Calculated properties

[r2SCAN] Al₄ZnAs₄Se [R3m, No. 160]: energy above hull (E_hull) = 4 meV/atom, cohesive energy = 3.65 eV per atom, crystallographic density D_x = 4.01 g cm⁻³
[r²SCAN+rVV10] ordered Ba₀.₂₅Sr₀.₇₅S [Cmmm, No. 65]: EFG V_zz (Ba) = 1.51 ×10²¹ V/m², η_Q(Ba) = 0.83, magnitude of C_Q(Ba) = 8.63 MHz, Ba NQR frequency ν_NQR (highest line) = 4.79 MHz
[r2SCAN] In₂Li₂GeS₆ [Cc, No. 9]: atomic volume = 23.0 Å³ per atom [observed: volume 22.29 Å³/atom (296 K, diffraction)]
[r²SCAN+rVV10] ordered MoTe₁.₅Se₀.₅ [P3m1, No. 156], at T = 600 K: median heat-carrier speed in the least thermally conductive direction = 1.4 km/s, median lifetime of phonons carrying heat along the worst-conducting direction = 56 ps
[r²SCAN shifted to the HSE06 gap] ZrFeIrAl [F-43m]: α_dir(589 nm) = 30 per μm, ideal solar conversion efficiency of a 0.5 micron thick PV cell without phonon-assisted absorption = 29.3 %
[r2SCAN] BaSi₆ON₈ [Imm2, No. 44]: r2SCAN gap without SOC = 4.79 eV
[r²SCAN+rVV10 shifted to the HSE06 gap] SmBr₂F [R3m, No. 160]: n_o(589 nm) = 1.95, n_c(589 nm) = 1.94
[r2SCAN] Zn₂RhY₈ [C2/m, No. 12]: atomic volume = 26.7 Å³ per atom
[r²SCAN0] Lu2ZrO5 [Cmcm]: total magnetic moment per atom = 0.00 μ_B/atom
[r2SCAN] AuSrTeO₆ [C2, No. 5]: 11 component of the elastic stiffness tensor in Voigt notation = 191 GPa, 12 component of the elastic stiffness tensor in Voigt notation = 96.3 GPa, 13 component of the elastic stiffness tensor in Voigt notation = 56.1 GPa, 22 component of the elastic stiffness tensor in Voigt notation = 205 GPa, 23 component of the elastic stiffness tensor in Voigt notation = 57.4 GPa, 33 component of the elastic stiffness tensor in Voigt notation = 99.2 GPa
[r2SCAN] AuAgLa₆O₁₂ [C2/m, No. 12], -3% (001) biaxial strain (remark: doubtful: two programs disagree under PBEsol): ΔE vs. the undeformed cell = 24.02 meV/atom
[r2SCAN] FeCrP [Pnma, No. 62]: electron DOS effective mass = 14 m_0, N_c at 300 K = 1.3e+21 cm^-3, energy distance to the next-lowest conduction band with the same spin orientation = 0.00 eV, effective hole mass = 2.6 m_0, m_dh* = 3.9 m_0, effective DOS N_v (T = 300 K) = 1.9e+20 cm^-3
[r2SCAN] Sn₆Mn₆Sc [P6/mmm, No. 191], dilute limit of Se doping (remark: it replaces Sn; with a chemical potential of -0.03 eV for the replaced atom): ΔH_sol (elemental solute reference) = -0.86 eV
[r2SCAN] thorium titanate [C2/c, No. 15]: energy above hull (E_hull) = 2 meV/atom, cohesive energy = 7.21 eV per atom, crystallographic density D_x = 6.43 g cm⁻³, formation energy with SOC = -3.614 eV per atom [observed: density 6.462 g/cm³ (α, single crystal, from lattice constants, X-ray); ThTi2O6 (C2/m): formation enthalpy -3097 kJ/mol (298 K, oxide melt drop solution calorimetry)]
[HSE06] B-Ta2O5 [C2/c], Ir substituting for Ta, 1 in 8: unit cell dimension a = 12.79 Å, cell length b = 4.877 Å, cell length c = 5.505 Å, average distance from the impurity site to the 6 nearest atoms = 1.961 Å, volumetric strain based on volume per atom = -0.790 %
[r2SCAN] RbLaF4 [P4/mmm]: mean Bader charge on rubidium atoms = 0.91 e, mean Bader charge on lanthanum atoms = 2.37 e, mean Bader charge on fluorine atoms = -0.82 e
[PET-OMAD-S (machine-learned potential)] AlBN₂ [P4̄m2, No. 115], +1% (001) biaxial strain: ΔE vs. the undeformed cell = 2.499 meV/atom, direction-averaged in-plane stress σ_ip (positive for tension) = 4.857 GPa
[r2SCAN] L10 CuNi: lattice vibrational free energy at 50 K = 36 meV/atom, lattice vibrational free energy at 100 K = 33 meV/atom, lattice vibrational free energy at 200 K = 19 meV/atom, lattice vibrational free energy at 298 K = -6 meV/atom, lattice vibrational free energy at 600 K = -126 meV/atom, lattice vibrational free energy at 1000 K = -343 meV/atom
[HSE06] CdSO4·H2O [P21/c], In on Cd's site: charge-state transition level (1+/1-) referenced to the VBM = 4.29 eV, charge-state transition level (1+/1-) under the CBM = 1.34 eV
[r²SCAN+rVV10] AlAg₂Ba₆ [Fmmm, No. 69]: monolayer thickness t (top to bottom atomic plane) = 3.91 Å, bulk layer spacing d = 7.65 Å, closest interlayer contact distance = 4.72 Å
[r2SCAN] Al₇YN₈ [Cm, No. 8]: shear modulus = 93 GPa, elastic modulus = 240 GPa
[r2SCAN] CuMgAs [P4/nmm, No. 129]: magnitude of C_Q(Cu) = 3.54 MHz, Cu NQR frequency ν_NQR (highest line) = 1.77 MHz, EFG V_zz (As) = 3.23 ×10²¹ V/m², η_Q(As) = 0.00, magnitude of C_Q(As) = 24.3 MHz, As NQR frequency ν_NQR (highest line) = 12.2 MHz
[r²SCAN+rVV10] C₄H₈Li₂O₈ [P1̄, No. 2], (11̄1) surface plane, top layer H (out of C₂H₃), then HO, HO, O, C₂H₂ (out of C₂H₃) and H: vertical relaxation of surface hydrogen (negative towards the centre of the slab) = -0.64 Å
[r²SCAN+rVV10] C₁₃H₁₄Cl₂SiZr [P1̄, No. 2]: minimum carbon–hydrogen bond distance d_min = 1.08 Å, C–C nearest-neighbor distance = 1.40 Å, minimum silicon–carbon bond distance d_min = 1.86 Å, minimum zirconium–chlorine bond distance d_min = 2.44 Å